[r2SCAN] B2 NiIn: energy above hull = 106 meV/atom, cohesive energy = 3.64 eV/atom, states at Fermi level = 0.43 per eV per atom, unenhanced Sommerfeld coefficient = 2.00 mJ/(mol K²), density = 9.54 g/cm³
[r2SCAN] tetragonal TiCuSb in #139: energy above hull = 110 meV/atom, cohesive energy = 3.98 eV/atom, states at Fermi level = 0.51 per eV per atom, unenhanced Sommerfeld coefficient = 3.60 mJ/(mol K²), density = 7.48 g/cm³, formation energy with spin-orbit coupling = -0.266 eV/atom
[r2SCAN] orthorhombic FeNi4Ir in #65: energy above hull = 27 meV/atom, cohesive energy = 5.13 eV/atom, states at Fermi level = 0.57 per eV per atom, unenhanced Sommerfeld coefficient = 8.04 mJ/(mol K²), density = 11.61 g/cm³, formation energy with spin-orbit coupling = -0.067 eV/atom
[r2SCAN] tetragonal CaNiAlSi2 in #119: energy above hull = 29 meV/atom, cohesive energy = 4.46 eV/atom, states at Fermi level = 0.24 per eV per atom, unenhanced Sommerfeld coefficient = 2.90 mJ/(mol K²), density = 3.68 g/cm³
[r2SCAN] Na2GdCl5 in Pnma: vibrational entropy (50 K) = 46.4 J/(mol K), vibrational entropy (100 K) = 124.0 J/(mol K), vibrational entropy (200 K) = 239.2 J/(mol K), vibrational entropy (298 K) = 313.6 J/(mol K), vibrational entropy (600 K) = 450.4 J/(mol K), vibrational entropy (1000 K) = 551.2 J/(mol K)
[r2SCAN] 4H hexagonal metallic silver (Ag): vibrational entropy (50 K) = 6.6 J/(mol K), vibrational entropy (100 K) = 18.3 J/(mol K), vibrational entropy (200 K) = 33.8 J/(mol K), vibrational entropy (298 K) = 43.4 J/(mol K), vibrational entropy (600 K) = 60.7 J/(mol K), vibrational entropy (1000 K) = 73.4 J/(mol K) [measured: Ag (native silver, Fm-3m): standard entropy = 42.55 J/(mol K) (298 K)]
[PBEsol+DMFT] cubic VCr2Mn in #216: electronic heat capacity coefficient γ = 12.608 mJ/(mol K²)
[PBEsol+DMFT] CrNi4 in I4/m: electronic heat capacity coefficient γ = 26.595 mJ/(mol K²)
[r2SCAN] orthorhombic Au3GaSi in #63: energy above hull = 123 meV/atom, cohesive energy = 3.53 eV/atom, states at Fermi level = 0.38 per eV per atom, unenhanced Sommerfeld coefficient = 4.50 mJ/(mol K²), density = 9.29 g/cm³, formation energy with spin-orbit coupling = 0.014 eV/atom
[PBEsol+DMFT] tetragonal CaFeNiSi2 in #119: electronic heat capacity coefficient γ = 7.160 mJ/(mol K²)
[r2SCAN] RhAsO4 in I41md: isochoric heat capacity (50 K) = 9.0 J/(mol K), isochoric heat capacity (100 K) = 36.0 J/(mol K), isochoric heat capacity (200 K) = 78.6 J/(mol K), isochoric heat capacity (298 K) = 105.0 J/(mol K), isochoric heat capacity (600 K) = 135.0 J/(mol K), isochoric heat capacity (1000 K) = 144.0 J/(mol K)
[PBEsol+DMFT] L12 Ni3Sn in #221: electronic heat capacity coefficient γ = 9.108 mJ/(mol K²) [measured: Ni3Sn (P63/mmc): Sommerfeld coefficient = 9 mJ/(mol K²) (from the heat capacity, on a polycrystal)]
[LDA] hexagonal close-packed strontium (Sr): entropy at 298.15 K = 53.66 J/(mol K) [measured: Sr (Fm-3m): standard entropy = 52 J/(mol K) (298 K)]
[a learned potential, harmonic, on a structure that the potential relaxed and DFT didn't] LiNbO3-type ZnSnO3 in R3c: ratio of the lowest phonon gap's upper edge to its lower (1 if there is no gap) by a learned potential = 1.03, zero-point energy by a learned potential = 66.9 meV per atom, vibrational entropy at 298 K by a learned potential = 95.5 J/(mol K)
[PBEsol+DMFT] cubic ordered Hf0.5Zr0.5Fe2 in #216, lattice parameters set to HfFe4Pd values: electronic heat capacity coefficient γ = 27.198 mJ/(mol K²)
[PBEsol+DMFT] orthorhombic Sc2TiS4 in #65, lattice parameters set to Sc2HfS4 values: electronic heat capacity coefficient γ = 20.706 mJ/(mol K²)